Calculated properties

Calculations on a Si substitutional on As (Si_As) in Ti₂Ir₂BiAs (#6) (at (0.99, 0, 0.51) on Wyckoff site 1a, growth optimized to form this defect) with r2SCAN with HSE06 band edges yield a ΔEf(q = 0) with the Fermi energy at the VBM of 0.53 eV and a ΔEf(q = -1) with the Fermi energy at the VBM of 0.55 eV.

With HSE06+BSE, we obtain for ZnAlBO₄ (#82) (ε_biax = +0.8% in the (001) plane) an Eb (lowest direct exciton) of 0.584 eV, an energy of the first bright exciton of 5.742 eV and a real part of the complex refractive index at 589 nm with excitonic effects of 1.780.

Calculations on VCr3Al (Cm) with r2SCAN yield a shortest V–Cr bond length of 2.53 Å, a nearest-neighbour spacing d(Cr–Cr) of 2.54 Å and a shortest Cr–Al bond length of 2.64 Å.

Calculations on Heusler Ni₂TiIn with revPBE+D3 yield an enthalpy of formation of -0.4 eV atom⁻¹. In the lab, it shows a formation enthalpy of -114 kJ/mol (by high-temperature direct reaction calorimetry).